DFT results

With DFT-PBEsol, we obtain for LiMnVO4 in Cmcm (remark: not the ground state) a largest on-site spin moment of 3.842 Bohr magnetons.

When Cr2F5 (C2/c) is measured, the ordered moment is 3.59 μB (for Cr, 2 K, neutron powder diffraction). Calculations on Cr$_2$F$_5$ in C2/c with DFT (r2SCAN) yield a largest on-site spin moment of 3.701 Bohr magnetons.

Calculations on a 2D sheet of Cr$_2$Se$_2$Te (2L, θ = 180°, Te atop Se) with LDA+U yield a largest on-site spin moment of 3.257 Bohr magnetons.

With AM05, we obtain for PbFe$_2$TiO$_6$ in R3 (+1% (0001) biaxial strain) a largest on-site spin moment of 3.476 Bohr magnetons.

Calculations on MgVFeO$_4$ in Cmcm with PBE+U yield a largest on-site spin moment of 3.720 Bohr magnetons.

With DFT (LDA), we obtain for TiCr$_3$Se$_6$ in R3 a largest on-site spin moment of 2.881 Bohr magnetons.

Experiment gives CrCl3 (R-3) an ordered moment of 2.86 μB (for Cr, at 5.5 K, by neutron diffraction, on a single crystal). With rVV10, we obtain for rhombohedral CrCl3 in R-3 (-0.75% uniaxial strain along [11-20]) a largest on-site spin moment of 2.634 Bohr magnetons, a strain energy E$_s$ of 0.247 meV per atom and an applied uniaxial stress (σ > 0 for tension) of -0.474 GPa.

Measurements on unstrained LiFePO4 (olivine, Pnma) find an ordered moment of 3.8 μB (for Fe, neutron diffraction). With DFT-PBEsol, we obtain for LiFePO4 in Pnma (-0.5% biaxial strain in the (001) plane) a largest on-site spin moment of 3.581 Bohr magnetons, a strain energy E$_s$ of 0.456 meV per atom and a half-trace of the in-plane stress tensor (compression negative) of -1.044 GPa.

Experiment gives CsVBr3 (P63/mmc) an ordered moment of 1.87 μB (for V, neutron diffraction). Calculations on CsVBr$_3$ in P6$_3$/mmc with DFT (r2SCAN) (remark: not the ground state) yield a largest on-site spin moment of 2.576 Bohr magnetons.

With PBE+U, we obtain for LaVNbO6 in C2 a largest on-site spin moment of 1.010 Bohr magnetons.

With DFT-PBE, we obtain for ScCuCr$_2$S$_4$ in P4/mmm a largest on-site spin moment of 0.961 Bohr magnetons.

With hybrid DFT (HSE06), we obtain for Cu$_2$HgSiO$_4$ in P-3m1 a largest on-site spin moment of 0.196 Bohr magnetons.

Calculations on ordered CuAl$_{0.5}$In$_{0.5}$O$_2$ in P3m1 (SL with (m, n) = (2, 2)) with DFT-PBE yield a largest on-site spin moment of 0.212 Bohr magnetons.

With DFT-PBE, we obtain for a nitrogen substitutional on oxygen (site 1 of 5) in triclinic Mg$_2$B$_2$O$_5$ (10% N doping) (remark: doubtful) a largest on-site spin moment of 0.573 Bohr magnetons.

Measurements on CrN (orthorhombic, Pnma) at ambient pressure find an ordered moment of 2.4 μB (for Cr). Calculations on CrN in I4/mmm (at p = 5 GPa) with hybrid DFT (HSE06) yield a largest on-site spin moment of 2.660 Bohr magnetons.

With MS2, we obtain for ZrNiGe in F-43m (same cell size and shape as TiNiGe) a largest on-site spin moment of 0.000 Bohr magnetons.

Calculations on NiSnNb2O8 in C2/m (on the lattice of NiSnV2O8) with DFT (LDA) yield a largest on-site spin moment of 1.471 Bohr magnetons.

With PBEsol+U, we obtain for KVF$_3$ in Pm-3m (same cell size and shape as KMgF$_3$) a largest on-site spin moment of 2.668 Bohr magnetons.

Calculations on a (110)-oriented slab of FeSbO$_4$ (film thickness ~7 Å, plane indexed on the ordered lattice, Se replacing the outermost O atoms) with hybrid DFT (HSE06) (remark: doubtful) yield a largest on-site spin moment of 4.237 Bohr magnetons.

With rSCAN, we obtain for In substituting for Ti in rhombohedral BaTiO3 in R3m (1 in 7) a largest on-site spin moment of 0.069 Bohr magnetons.

Calculations on full-Heusler Co$_2$FeSn with WC yield a largest on-site spin moment of 2.730 Bohr magnetons.

Calculations on MgCoTi2O6 in R3 (+1.2% uniaxial strain along [1-100]) with DFT-PBE yield a largest on-site spin moment of 2.488 Bohr magnetons, a strain energy E$_s$ of 0.864 meV per atom and an applied uniaxial stress (σ > 0 for tension) of 2.504 GPa.

With DFT-PBEsol, we obtain for TiF$_2$ in Fm-3m a largest on-site spin moment of 1.421 Bohr magnetons.

With PBE+D3(BJ), we obtain for a 2D sheet of NiClBr (2L, parallel, top-layer Cl over bottom-layer Ni) (remark: doubtful) a largest on-site spin moment of 1.438 Bohr magnetons and an interlayer binding energy of the bilayer of 0.242 J/m².